Compound & Space group & System & Functional & Remark & Result & expt. \\
\hline
LaGaO3(001)/Cu2HgGeS4(110) & - & - & r²SCAN+rVV10 with HSE06 band edges & - & valence band lineup (LaGaO3 measured from Cu2HgGeS4) -1.47 eV; conduction band lineup (LaGaO3 measured from Cu2HgGeS4) 2.95 eV & - \\
HgZn5Se2Te4 & P3m1, #156 & - & PBEsol & - & heat of formation -0.40 eV atom⁻¹ & - \\
Y2Ni2Zn & Immm, #71 & - & r²SCAN & - & ⟨V_Bader⟩(Y) 16.2 Å³; ⟨V_Bader⟩(Ni) 19.8 Å³; ⟨V_Bader⟩(Zn) 19.4 Å³ & - \\
Zr4CN3 & R-3m, #166 & shear strain of +1.5% between the [0001] and [1-100] directions & r²SCAN & - & avg. NN distance r_NN 2.292 Å; shortest C nearest-neighbour distance 2.299 Å; first-shell C bond distance (max.) 2.314 Å & - \\
MoCu2 & I4/mmm & on the lattice of NbCu2 & LDA+SOC & - & D(E) averaged from about 0.2 eV below to about 0.2 eV above E_F 0.675 states/eV per atom; avg. Fermi velocity v_F 4.919 10⁵ m/s & - \\
CsErCdTe3 & Cmcm & Cd on Cs's site & r²SCAN+rVV10 with HSE06 band edges & - & 0–0 transition energy for electron capture starting from charge state 0 1.26 eV; average phonon energy for electron capture in charge state 0 9 meV & - \\
HfSiO4(110) on top of PbClF(001) & - & - & r²SCAN+rVV10 & - & work of separation (WoS) 0.22 J/m^2; closest atomic contact across the interface 3.01 Å; interfacial dipole 0.01 eV & - \\
YCuSn & P63/mmc, #194 & - & r²SCAN & - & DOS at the Fermi level 0.28 per eV per atom & - \\
SrNiSi & P4/nmm, #129 & (001) plane strained biaxially by -1% & PBEsol & - & V/N 22.3 Å³/atom & - \\
Sr2Cu3S5 & Immm & - & LDA & - & heat of formation -1.12 eV atom⁻¹ & - \\
Rb2Ag4S3 & C2/m, #12 & Sr substitutional on Ag, Wyckoff 4i, at 0.48 0 0.87 in direct coordinates & DD-RSH-CAM & - & (+/0) thermodynamic transition level above the valence band edge 1.37 eV; (+/0) thermodynamic transition level below the conduction band edge 0.02 eV & - \\
R-phase BiFeO3 & - & - & derived from displacements and Berry phases for the dielectric response (r²SCAN+U) & - & average polar-mode frequency ⟨ω⟩ 139 cm⁻¹ & - \\
CaZnZr2N4 & Cmcm, #63 & - & r²SCAN shifted to the HSE06 gap & - & calculated E_onset − E_g 0.50 eV; direct absorption onset at α = 10 μm⁻¹ 2.64 eV; direct optical absorption coefficient α at λ = 589 nm 5.2 per μm; theoretical maximum power conversion efficiency of a 0.5 μm thick solar cell from direct absorption 18.3 % & - \\
Rb3Mn2Br7 (001) & I4/mmm, #139 & film 13.6 angstroms in thickness & HSE06 & not the ground state & surface energy per unit area 0.07 J/m^2 & - \\
InP(110)/Ba2MgWO6(100), fit 3 & - & - & r²SCAN+rVV10 with HSE06 band edges & - & valence band lineup (InP measured from Ba2MgWO6) 2.11 eV; conduction band lineup (InP measured from Ba2MgWO6) -0.800 eV & - \\
Zr3FeC & Cmcm, #63 & - & r²SCAN+SOC & - & m_orb(Fe) for M ∥ c 0.046 μB; orbital moment μ_L of Fe for spins parallel to the a axis 0.047 μB & - \\
ZrI3 & P63/mcm & - & r²SCAN+rVV10 & - & ω_p 2.13 eV; rms electron group velocity at E_F 4.50 ×10⁵ m/s; product of resistivity and mean free path 66.2 ×10⁻¹⁶ Ω m²; lowest Drude plasma frequency 0.72 eV; highest plasma frequency ω_p in any direction 3.54 eV; electrical resistivity times electron mean free path (ρ·λ) for transport along the best axis 30.1 ×10⁻¹⁶ Ω m² & - \\
Ti2O3 & Ia-3, #206 & - & r²SCAN & - & V/N 10.7 Å³/atom & Ti2O3 (R-3c): volume 10.44 Å³/atom (diffraction) \\
cubic Nb3Sn & - & +1.6% strain applied along the [001] axis & r²SCAN & - & calculated density 8.821 g/cm³; avg. NN distance r_NN 2.692 Å; shortest Nb nearest-neighbour distance 2.558 Å; first-shell Nb bond distance (max.) 3.307 Å; mean transverse strain ε_trans -0.654 % & unstrained Nb3Sn (Cr3Si type, Pm-3n): density 8.95 g/cm³ \\
TiSeTe & P21/m, #11 & at the lattice parameters of HfSeTe & MS0 & - & D(E) averaged from about 0.2 eV below to about 0.2 eV above E_F 0.255 states/eV per atom & - \\
CeCu2Si2 & I4/mmm, #139 & - & r²SCAN+rVV10 & - & modulus of elasticity in shear (isotropic) 79.9 GPa; isotropic modulus of elasticity E 195 GPa; isotropic Poisson's ratio 0.223; elastic constant C11 222 GPa; elastic constant C12 49.2 GPa; elastic constant C13 77.9 GPa & - \\
ScPt2In & P4/mmm, #123 & - & HSE06 & doubtful & avg. Fermi velocity v_F 7.729 10⁵ m/s & - \\
BaZnF4 & Cmc21 & - & r²SCAN & - & flatness of the crystal's equilibrium form 1.432; ⟨γ⟩_Wulff 0.51 J/m^2 & - \\
a-Ti30Mg28Zr23N19 & - & - & r²SCAN & a learned potential made the glass; some cells are partly ordered; this method failed its lab check & κ_tot at 600 K 7.20 W/mK & - \\
Cr2Fe & Cmcm, #63 & - & LDA (VWN) & doubtful: it includes the strain energy of another functional's geometry & energy relative to the Fmmm phase 39.10 meV atom⁻¹ & - \\
Ni9SnSi2 & P4/mmm, #123 & - & r²SCAN & - & bulk modulus 218 GPa & - \\
Ca6Te5Se (10-1) & C2/m, #12 & Ca-terminated, with Ca4Te5Se beneath & r²SCAN+rVV10 & - & out-of-plane displacement of outer calcium atoms (positive away from the slab centre) -0.16 Å & - \\
Tl3PO4 (10-10) & P63, #173 & Tl-terminated, with O beneath, from the bulk band edges & r²SCAN & - & surface EA 2.26 eV & - \\
CaO & P63/mmc, #194 & - & HSE06 & - & calculated largest eigenvalue gap in the neighborhood of the Fermi level 4.570 eV; calculated E_gap (HOMO-LUMO) 4.570 eV & CaO (rocksalt, Fm-3m): band gap 6.9 eV \\
C4H3KN2O2S & P2/c, #13 & - & r²SCAN+rVV10 & - & bulk modulus 26 GPa & - \\
a-(ZnO)0.8(SnO2)0.2 & - & - & r²SCAN with HSE06's shift & a learned potential made the glass & RI at 633 nm 2.076 & - \\
Sr2Ru2CP2 & C2/m & - & r²SCAN & - & C46 2.0 GPa & - \\